Simulation summary

| formula | space group | case | measured | functional | remark | result |
|---|---|---|---|---|---|---|
| cubic CdO2 | - | - | - | GGA-PBEsol | - | lowest zone-center optical phonon frequency (negative if imaginary) 78.95 cm^-1; relative permittivity εr (electronic contribution, averaged over directions) 4.560; static refractive index n(0) averaged over directions 2.135; refractive index difference ne − no 0.000 |
| Pm-3m RbHgF3(100) on Fm-3m NaI(100) | - | - | - | r2SCAN+rVV10 with HSE06 band edges | - | valence band lineup (RbHgF3 measured from NaI) -1.31 eV; conduction band lineup (RbHgF3 measured from NaI) -3.55 eV |
| Sc6TeO12 | R-3 | at 300 K | - | r2SCAN meta-GGA | - | κph ∥ a 6.7 W m⁻¹ K⁻¹; lattice contribution to the b-axis thermal conductivity 6.7 W m⁻¹ K⁻¹; LTC along the c-axis 9.4 W m⁻¹ K⁻¹ |
| CaI2/WSi2N4 van der Waals heterostructure | - | - | - | r2SCAN+rVV10 with HSE06 band edges | this method failed a lab check: barrier for holes | valence band lineup (WSi2N4 measured from CaI2) 1.41 eV |
| NpLiCsCl6 | P-31c | - | - | r2SCAN+rVV10 | - | distance to the convex hull 37 meV per atom; atomization energy per atom 3.93 eV per atom; density 3.27 g/cm^3; DFT+SOC formation energy -2.243 eV per atom |
| Ti2HfRh3 | P4/mmm | on the lattice of Ti2NbRh3 | - | vdW-DF3-opt1 | - | electronic DOS in a window of about ±0.2 eV centered on the Fermi energy 0.919 states/eV per atom |
| Np2BiRb3O9 | P-3m1 | - | - | r2SCAN meta-GGA | - | spacing between the uppermost valence band and the next one of like spin 0.13 eV |
| Co2Fe2LaB | Cmm2 | - | - | r2SCAN meta-GGA | - | magnetization M 0.00 Bohr magnetons per atom |
| IrCs2O2F4 | C2/m | - | - | r2SCAN meta-GGA | - | effective mass of holes at an angle of 12° to [101] 44 m₀ |
| RbNbO9S2 | Pnma | - | volume 14.74 Å³/atom (diffraction) | r2SCAN meta-GGA | - | cell volume per atom 15.2 Å³/atom |
| SnNbZr | I4/mmm | +2% biaxial strain in the (110) plane | - | WC | - | electronic DOS in a window of about ±0.2 eV centered on the Fermi energy 0.610 states/eV per atom |
| IrBaP | P213 | - | - | PBEsol+SOC | - | unscreened plasma energy ħω_pl 2.1 eV; ⟨v_F²⟩^(1/2) 0.33 ×10⁶ m/s; Fermi-level density of states g(EF) summed over spin 0.36 per eV per atom; dimensionless electron–phonon coupling (EPC) strength λ 0.37; transport e-ph coupling strength (λtr) 0.36; phonon energy at which the cumulative transport electron-phonon coupling reaches half its total 15 meV |
| Mg2Au8Al | Immm | - | - | r2SCAN meta-GGA | - | unscreened Drude ħω_p 6.45 eV; minimum Drude plasma frequency over polarization directions 5.61 eV; negative of the ratio of the real to the imaginary part of the permittivity at 633 nm 1.1; αs (opaque sample) 24 %; luminous transmittance of a 10 nm thick film 28 %; spectral width of the indefinite-permittivity range 0.00 eV |
| CaPtGaSn | Amm2 | - | - | r2SCAN meta-GGA | - | calculated band gap with SOC 0.00 eV |
| NaGe2VO6 | C2/c | - | - | r2SCAN+U | - | phonon contribution to the Helmholtz free energy (T = 50 K) 73 meV per atom; phonon contribution to the Helmholtz free energy (T = 100 K) 72 meV per atom; phonon contribution to the Helmholtz free energy (T = 200 K) 64 meV per atom; phonon contribution to the Helmholtz free energy (T = 298 K) 48 meV per atom; phonon contribution to the Helmholtz free energy (T = 600 K) -33 meV per atom; phonon contribution to the Helmholtz free energy (T = 1000 K) -195 meV per atom |
| Mn3Tl2Te6 | C2/m | - | - | r2SCAN+rVV10 | - | Tl 6s PDOS at EF (states/eV/Tl atom) 0.098; Tl 6p PDOS at EF (states/eV/Tl atom) 0.15; Mn 3d PDOS at EF (states/eV/Mn atom) 0.21; Te 5s PDOS at EF (states/eV/Te atom) 0.015; Te 5p PDOS at EF (states/eV/Te atom) 0.50 |